First-principles data

Ni (nickel) (space group R-3m, No. 166) by DFT-r2SCAN → mean imaginary part of the interband dielectric function from 800 to 2500 nm 42
BeZnTe2 (space group Pmc21, No. 26) by r²SCAN+rVV10 → mean on-site interatomic force constant (IFC) for Zn 96 N/m, mean on-site interatomic force constant (IFC) for Be 97 N/m, mean on-site interatomic force constant (IFC) for Te 135 N/m
Pd13Fe3 (space group Amm2, No. 38) by DFT-r2SCAN → net spin moment 0.9 μB/atom
In2Sr3P4 (space group Pnnm, No. 58), La dopant on a Sr site (LaSr), site at 0 0 0, multiplicity 2, Wyckoff letter a by r²SCAN+rVV10 with HSE06 band edges → trap level Et − Ev (0/+) 1.32 eV, trap depth Ec − Et (0/+) 0.01 eV
cubic ScPtSb(110)/cubic aluminum antimonide (110) interface by r²SCAN+rVV10 with HSE06 band edges → Ev(film) - Ev(substrate) 1.21 eV, Ec(film) - Ec(substrate) 0.428 eV
ZrTi2 (space group Cmcm) by DFT-r2SCAN → real part of the dielectric function at 633 nm -3.5, imaginary part of the dielectric constant at a wavelength of 633 nm 29
HfTi2CrC2N2 (space group Cm, No. 8), Cm-ordered, unlike-pair fraction 58% by PBEsol+DMFT → largest local d moment surviving at long times in the paramagnet 2.282 Bohr magnetons, max. d-shell μ_inst 2.709 Bohr magnetons
CaSiN2 (calcium silicon nitride) (space group Pbca, No. 61) by DFT-r2SCAN → mean LO phonon frequency ωLO 67 meV
ZnIrW (space group P4/nmm, No. 129) by DFT-r2SCAN → worst-axis ρ0λ 27.3 ×10⁻¹⁶ Ω m²
Co4MnSe8 (space group F-43m) by DFT-r2SCAN → PDOS(EF) of cobalt 3d orbitals per eV per atom of Co 0.20, PDOS(EF) of manganese 3d orbitals per eV per atom of Mn 0.12, PDOS(EF) of selenium 4p orbitals per eV per atom of Se 0.15
MgIn4Ga (space group C2/m) by DFT-r2SCAN → PDOS(EF) of indium 5s orbitals per eV per atom of In 0.13, PDOS(EF) of indium 5p orbitals per eV per atom of In 0.29, PDOS(EF) of gallium 4s orbitals per eV per atom of Ga 0.11, PDOS(EF) of gallium 4p orbitals per eV per atom of Ga 0.32
V2Ru3O10 (space group P42/mnm, No. 136) by DFT-r2SCAN → net spin moment 0.0 μB/atom
CoNi3 (space group P63/mmc, No. 194), biaxial ε∥ = -2.4%, (0001) plane by DFT-r2SCAN → net spin moment 1.0 μB/atom [lab value: unstrained CoNi3 (Fm-3m): saturation moment per atom 0.9 μB (extrapolated to 0 K and infinite field, magnetic induction)]
RuCo2Ag (space group P3m1) by PET-OMat-S (machine-learned potential) (remark: without LO-TO splitting) → ω_max(Γ) 276 cm⁻¹
IrO2 (iridium(IV) oxide) (space group P42/mnm, No. 136) by rev-vdW-DF2 (remark: without LO-TO splitting) → ω_max(Γ) 745 cm⁻¹ [lab value: highest zone-centre phonon 752 cm⁻¹ (rutile, Raman scattering)]
wurtz-stannite CdAg2GeS4, CB electrons by r²SCAN + spin-orbit coupling → Seebeck coefficient at 300 K and a carrier concentration of 1e+18 cm⁻³ -270 uV/K, Seebeck coefficient at 300 K and a carrier concentration of 1e+19 cm⁻³ -105 uV/K, Seebeck coefficient at 300 K and a carrier concentration of 1e+20 cm⁻³ -29 uV/K